Task: estimate the DFT (LDA) result for zinc-blende beryllium telluride (remark: without LO-TO splitting).
Answer: highest zone-center phonon frequency 488 cm-1
As measured, BeTe (F-43m) has a highest zone-centre phonon of 461 cm⁻¹ (film, Raman scattering).

Q: What does PW91 give for AlVC2 in R-3m, rhombohedral (using the AlNbC2 cell parameters)?
A: The density of states within about 0.2 eV of the Fermi level is 0.293 states/eV per atom and the mean Fermi velocity is 4.465 10⁵ m/s.

Task: estimate the DFT-PBEsol result for the (110) surface of B11 TiAg in P4/nmm (8.1 Å film).
Answer: calculated band gap 0.00 eV

Q: What does HSE (33% exact exchange) defect energies in mass action give for GaSb:Zn ([Zn] = 10^19.05 cm⁻³, growth temperature 450 °C, anion share 0.4)?
A: The log10 of the holes per cm³ is 19.05 and the supersaturation is -0.435 eV.

Q: What does DFT-HSE06 give for KI3Cl2 in C2, monoclinic?
A: The calculated band gap is 2.79 eV.

Q: What does rev-vdW-DF2 give for a two-dimensional (2D) nanosheet of SnZrF6 in P2/c, monoclinic (2 monolayers)?
A: The cleavage energy is 0.47 J/m2.

Q: What does r2SCAN+rVV10 give for Cs2LiInBi2 in Ibam, orthorhombic?
A: The formation energy is -0.58 eV/atom.

Task: estimate the r2SCAN+rVV10 result for MgIn2F4 in I4/mmm.
Answer: volume 16.0 Å³/atom

Task: estimate the DFT-r2SCAN result for LaTh2 in P-3m1, trigonal.
Answer: formation energy 0.03 eV/atom

Task: estimate the VASP (PBEsol) result for gallium-doped Si–10% Ge alloy grown at 650 °C with a dopant concentration of 10^19.55 cm⁻³ (remark: in holes, at the solubility limit).
Answer: log10 of the doping limit per cm³ 19.51

Task: estimate the PBEsol with the coupling to phonons result for ScWC2 in P63/mmc, hexagonal.
Answer: Sommerfeld coefficient γ 21.05 mJ/(mol K²)

Task: estimate the r2SCAN, from the optical spectrum result for Li7Zn5Ge3 in Fmm2, orthorhombic.
Answer: plasma energy of the free electrons 4.53 eV

Q: What does DFT-r2SCAN give for VNb2CN2 in P-6m2, hexagonal?
A: The resistivity times mean free path, ρλ (along c) is 69.40 10⁻¹⁶ Ω m², the Poisson's ratio (Hill average) is 0.244, the longitudinal speed of sound in a polycrystal is 8.730 km/s, the transverse speed of sound in a polycrystal is 5.076 km/s and the elastic Debye temperature is 770.0 K.

Q: What does r2SCAN+rVV10 give for HfZrCrN3 in P3m1, trigonal?
A: The net magnetic moment is 0.38 μB/atom.

Q: What does DFT-r2SCAN give for NaAcF4 in P3, trigonal?
A: The density is 6.05 g/cm³, the energy above competing phases is 33 meV/atom and the cohesive energy is 5.36 eV/atom.

Task: estimate the PBE+D3(BJ) result for a sheet of GaSe in P-6m2 (2 layers).
Answer: cleavage energy 0.30 J/m2

Q: What does PET-OMAD-S (machine-learned potential) give for rock-salt magnesium sulfide?
A: The bulk modulus is 71 GPa.
Experiment gives it a bulk modulus of 78.9 GPa (powder, high-pressure equation of state).

Task: estimate the PBE+D3(BJ) result for a two-dimensional (2D) nanosheet of ordered In0.5Ga0.5S in R3m, rhombohedral (1-layer slab).
Answer: cleavage energy 0.30 J/m2

Task: estimate the r2SCAN+U result for Ag3Cr2F12 in C2/m.
Answer: density 3.16 g/cm³ and energy above competing phases 43 meV/atom

Task: estimate the DFT-r2SCAN result for calcium magnesium nitride in P-3m1, trigonal.
Answer: lowest optical phonon at the zone centre (negative if imaginary) 188.9 cm⁻¹

Task: estimate the RPBE result for NiIrZn2 in Fm-3m (compare: structure).
Answer: volume in RPBE 13.48 Å³ per atom and formation energy in RPBE -0.195 eV per atom

Q: What does r2SCAN+rVV10 give for Ag3VS4 in Pmn21, orthorhombic?
A: The calculated band gap is 0.75 eV.

Q: What does DFT-PBEsol give for zirconium silicate in F-43m, cubic?
A: The static dielectric constant is 4.2.
In experiments on ZrSiO4 (zircon, I41/amd), the static permittivity is 12 (ceramic, approximate value).

Q: What does DFT-r2SCAN give for Mo4Sn in P4/nmm, tetragonal?
A: The density is 9.50 g/cm³, the cohesive energy is 5.04 eV/atom and the states at Fermi level is 0.595 per eV per atom.

Q: What does DFT-PBE give for rock-salt sodium chloride?
A: The volume is 23.0 Å³/atom.
Experiment gives it a volume of 22.42 Å³/atom (295 K, diffraction).

Task: estimate the WC result for ordered HgSe0.5S0.5 in P-4m2, tetragonal.
Answer: energy of mixing from HgS and HgSe in the F-43m structure 5.584 meV/atom

Task: estimate the DFT-r2SCAN result for ThCo2B2C in I4/mmm, tetragonal.
Answer: net magnetic moment 0.00 μB/atom

Task: estimate the a switching path (energies and Berry phases in r2SCAN+rVV10) result for NbOBrF in Imm2, orthorhombic.
Answer: ideal switching field 1.0 MV/cm

Q: What does our DFT code (rVV10) give for a ZIF with magnesium centers, hydrogen at ring sites 4 and 5, and fluorine at site 2?
A: The density is 0.747 g/cm³ and the largest sphere that fits is 12.0 Å.

Q: What does DFT-r2SCAN give for CaNi2Ge2 in I4/mmm, tetragonal?
A: The density is 6.15 g/cm³, the energy above competing phases is -43 meV/atom, the cohesive energy is 4.39 eV/atom and the states at Fermi level is 0.58 per eV per atom.

Q: What does DD-r2SCANH with spin-orbit coupling give for BaSbO2Cl in Cmcm?
A: The calculated band gap is 5.03 eV.

Task: estimate the DFT (LDA) result for Cd3HgSe4 in P-43m.
Answer: bulk modulus 58 GPa